Computed values

Compound & Space group & Case & Theory & Remark & Result & measured \\
\hline
NiCoS2 & P3m1 & - & r2SCAN+rVV10 & - & average volume per atom 16.2 A^3/atom & - \\
Ca$_2$Ru$_7$O$_{18}$ & P-1 & - & r2SCAN meta-GGA & - & shortest Ru–O bond length 1.81 Å; shortest Ca–O bond length 2.36 Å & - \\
InAlN$_2$ & I-42d & Mg at the In position & r2SCAN with HSE06 band edges & further charges may be stable & emission FWHM at 300 K for electron capture in charge state 0 0.48 eV & - \\
SrHg2F8 & I422 & - & r2SCAN meta-GGA & - & G 11 GPa; Young's modulus 30 GPa & - \\
La$_4$CoSnBi(010) slab & Cmcm & top layer La, then La and SnBi & r2SCAN meta-GGA & - & electron work function 2.74 eV & - \\
B$_2$CS & I-42d & - & r2SCAN meta-GGA & - & CBM effective mass 0.38 mₑ & - \\
Zn$_5$S$_2$SeTe$_2$ & R3m & uniaxial [1-100] strain of +1.5%, laterally clamped & r2SCAN meta-GGA & - & strain energy per atom 1.650 meV/atom; longitudinal stress in uniaxial tension (+) or compression (−) 1.467 GPa & - \\
Sr$_2$MgBi$_2$ & Cmc2$_1$ & - & r2SCAN+rVV10 & - & upper bound to the double-well depth of the polar distortion 48.6 meV/atom; energy of the nonpolar reference structure relative to the polar phase 48.6 meV/atom & - \\
NpCo$_2$GeC & Cmcm & - & r2SCAN meta-GGA & - & cobalt electric field gradient (V$_{zz}$) 2.64 ×10²¹ V/m²; cobalt electric field gradient (EFG) asymmetry parameter 0.46; absolute value of eQV_zz/h at the cobalt nucleus 26.8 MHz; position of the highest-frequency peak in the cobalt NQR spectrum 5.61 MHz; germanium electric field gradient (V$_{zz}$) 4.13 ×10²¹ V/m²; germanium electric field gradient (EFG) asymmetry parameter 0.20 & - \\
Y$_3$Co$_3$Al$_4$ & Pnma & - & r2SCAN meta-GGA & - & average volume per atom 18.0 A^3/atom & - \\
AgZr3 & I4/mmm & - & DFT-LDA & - & average volume per atom 19.9 A^3/atom & AgZr3 (P4/mmm): volume = 20.78 Å³/atom (diffraction) \\
hexagonal C(0001) grown on hexagonal BN(0001) & - & - & r2SCAN+rVV10 & - & shortest interatomic distance across the interface 3.35 Å; interfacial dipole shift -0.08 eV & - \\
MoAlB MAB phase(010) slab & - & - & the study of adsorption in HSE06 (starting from r2SCAN's structures) & - & E$_{ads}$(H) from HSE06 -0.75 eV & - \\
C12H8ClN3OS & P-1 & - & r2SCAN+rVV10 & - & ΔE$_f$ -0.01 eV atom⁻¹ & - \\
MnAuSb$_2$ & Pm & - & r2SCAN meta-GGA & - & number of electrons in occupied 3d states per Mn atom 5.5; normalized first moment of the occupied Mn 3d projected density of states about E$_F$ -3.45 eV; number of electrons in occupied 5d states per Au atom 9.6; normalized first moment of the occupied Au 5d projected density of states about E$_F$ -5.12 eV; number of electrons in occupied 5s states per Sb atom 1.8; normalized first moment of the occupied Sb 5s projected density of states about E$_F$ -9.35 eV & - \\
Y$_2$Ni$_2$Al & Immm & - & SevenNet-l3i5 (machine-learned potential) & - & ΔE$_f$ -0.57 eV atom⁻¹ & - \\
In$_4$BiSb$_3$ & I4mm & P = 0.5 GPa & DFT (PBEsol) & doubtful: it relaxed to a cell whose proportions differ from the given one's by over 8% & frequency of the lowest Γ-point optical mode (negative values denote imaginary frequencies) 32.94 1/cm & - \\
Sr$_3$SnSe$_4$ & Cmmm & - & r2SCAN meta-GGA & - & average volume per atom 30.2 A^3/atom & - \\
RbBaScSi$_3$O$_9$ & P2$_1$/c & Sr at the Rb position & r2SCAN with HSE06 band edges & further charges may be stable & charge-state transition level (+/0) referenced to the VBM 5.33 eV; charge-state transition level (+/0) under the CBM 1.17 eV & - \\
amorphous 63Ta$_{2}$O$_{5}$·31.9HfO$_{2}$·5La$_{2}$O$_{3}$ & - & - & r2SCAN with HSE06's shift & a learned potential made the glass & computed Tauc optical gap 4.778 eV; optical constant n at 633 nm 2.063 & - \\
Ba2OTe & P4/nmm & - & diffusion Monte Carlo on cohesion (with LDA's fixed nodes) & - & diffusion Monte Carlo cohesive energy 4.51 eV atom⁻¹ & - \\
MgCuP(001) slab & P4/nmm & d$_{slab}$ = 12.2 Å & sX-LDA & - & computed direct gap E$_g$,dir 0.671 eV & - \\
Cd2AsI & I-42d & - & DFT-LDA & - & average volume per atom 32.2 A^3/atom & - \\
Ta5Ni2 & I4/mmm & - & r2SCAN meta-GGA & - & frequency of the lowest Γ-point optical mode (negative values denote imaginary frequencies) 62.83 1/cm & - \\
amorphous SiO2/largely crystalline HfO2 with an oxide layer of 50% Lu and 50% Y & - & - & r2SCAN with HSE06's opening & a learned potential made the glass & computed VBM-to-CBM gap of the slab 4.936 eV & - \\
ZrCuSiP & P4/nmm & - & r2SCAN meta-GGA & - & elastic compliance sum S$_{11}$ + S$_{12}$ at 0 K 3.43 1/TPa; S$_{13}$ at 0 K -1.38 1/TPa; S$_{33}$ at 0 K 5.75 1/TPa & - \\
CoRh$_2$Ir$_9$ & P4/mmm & - & r2SCAN meta-GGA & - & bulk modulus B 342 GPa & - \\
full-Heusler Co$_2$MnGe(111) grown on rhombohedral Sb$_2$TeSe$_2$(0001) & - & - & r2SCAN+rVV10 & - & shortest interatomic distance across the interface 2.56 Å & - \\
SrAl$_2$(P$_2$O$_7$)$_2$ & P-1 & hole transport & HSE06+SOC & The holes are so heavy that they may hop rather than move in bands, which the calculation assumes & Seebeck coefficient α for a doping density of 1e+18/cm³ at 900 K 824 μV/K; Seebeck coefficient α for a doping density of 1e+19/cm³ at 900 K 625 μV/K; Seebeck coefficient α for a doping density of 1e+20/cm³ at 900 K 427 μV/K; Seebeck coefficient α for a doping density of 1e+21/cm³ at 900 K 227 μV/K & - \\
La$_{12}$ScCo$_7$ & R-3 & - & r2SCAN meta-GGA & - & ΔE$_f$ 0.03 eV atom⁻¹ & - \\
rubidium hexachloroplatinate & Fm-3m & electron carriers & HSE06+SOC & - & Seebeck coefficient α for a doping density of 1e+18/cm³ at 900 K -681 μV/K; Seebeck coefficient α for a doping density of 1e+19/cm³ at 900 K -483 μV/K; Seebeck coefficient α for a doping density of 1e+20/cm³ at 900 K -287 μV/K; Seebeck coefficient α for a doping density of 1e+21/cm³ at 900 K -110 μV/K & - \\
Fm-3m Ir(110) on Fd-3m TiW(110) [bcc (110)], fit 2 & - & - & r2SCAN+rVV10 & - & ideal work of separation 6.93 J/m^2; shortest interatomic distance across the interface 2.57 Å; Φ(Ir) − Φ(TiW) 0.646 eV & - \\